* AgO₄VZn (I4̄, No. 82): r2SCAN shear modulus 14.8 GPa, Young's modulus 41.1 GPa, Poisson ratio 0.39, density 4.48 g/cm³, hydrostatic bulk modulus 63.4 GPa, universal anisotropy index 0.30
* dimorphite (As₄S₃), P = 0.5 GPa: PBE0 calculated smallest direct gap 3.458 eV
* Li₂NpSe₆Tl₃ (C2/m, No. 12): r2SCAN+rVV10 formation energy -0.8 eV/atom
* double perovskite Ba₂O₆TaY (Fm3̄m, No. 225): r2SCAN volume 15 Å³/atom
* CuO₈Rh₃Sr₂ (Cm, No. 8): r2SCAN calculated least direct gap slope with log volume -0.78 eV, log moment slope with log volume -0.42, hydrostatic bulk modulus 88.2 GPa
* As₂Cu₅Sr (Immm, No. 71): r2SCAN nearest neighbours (Cu–As) 2.35 Å, nearest neighbours (Cu–Cu) 2.39 Å, nearest neighbours (Sr–As) 3.09 Å
* Pd7Ga (Fm-3m), (110) surface: r2SCAN work function 4.7 eV
* Al₂CY₆ (Fm3̄m, No. 225): r2SCAN states at the Fermi level per eV per atom of its element (Y 4d) 1.06, states at the Fermi level per eV per atom of its element (Al 3p) 0.051, states at the Fermi level per eV per atom of its element (C 2p) 0.012
* orthorhombic CaO₃Sn: HSE06 bulk modulus 167 GPa; vs measured: bulk modulus = 166 GPa (powder, ultrasonic interferometry)
* C14H14N2O3 (P-1): r2SCAN+rVV10 hole mass (at 24° from [1−11]) 1.4 m_e, hole mass (at 24° from [1−1−1]) 3.8 m_e
* DyK₃O₆Y₂ (C2/m, No. 12): r2SCAN shifted to the HSE06 gap refractive index at 589 nm (perpendicular to the ab plane) 1.78, refractive index at 589 nm (along b) 1.85, refractive index at 589 nm (along a) 1.85
* TaRuAs (F-43m), holes: r2SCAN + SOC (remark: The undoped crystal's own electrons and holes change the coefficient by 10 μV/K or more up to 10¹⁹ per cm³ at 900 K, and the second set's often at heavier doping and lower temperature too. Those values hang on the gap, and on giving electrons and holes the same relaxation time. r2SCAN usually makes a gap too narrow. HSE06 gives these bands a gap of 1.32 eV) highest power factor over relaxation time (300 K) 23 ×10¹⁰ W/(m K² s), highest power factor over relaxation time (600 K) 70 ×10¹⁰ W/(m K² s), highest power factor over relaxation time (900 K) 120 ×10¹⁰ W/(m K² s)
* NiHf2O6 (Pbcn): r2SCAN+U calculated least direct gap 1.19 eV
* HfNb₂Ru₆Ta₃ (P4mm, No. 99): SevenNet-l3i5 (machine-learned potential) (remark: without LO-TO splitting) highest zone-center phonon frequency 183 cm-1
* Hf₅N₂Zr₃ (Ibam, No. 72): r2SCAN field gradient Vzz (N) -0.24 ×10²¹ V/m², field gradient's asymmetry (N) 0.17, quadrupole coupling size (N) 0.119 MHz, highest NQR line (N) 0.094 MHz
* BeCs₂Rb₂Sb₂ (R3̄m, No. 166): r2SCAN+rVV10 field gradient Vzz (Cs) 6.97 ×10²¹ V/m², field gradient's asymmetry (Cs) 0.00, quadrupole coupling size (Cs) 0.578 MHz, highest NQR line (Cs) 0.124 MHz, field gradient Vzz (Rb) 0.35 ×10²¹ V/m², field gradient's asymmetry (Rb) 0.00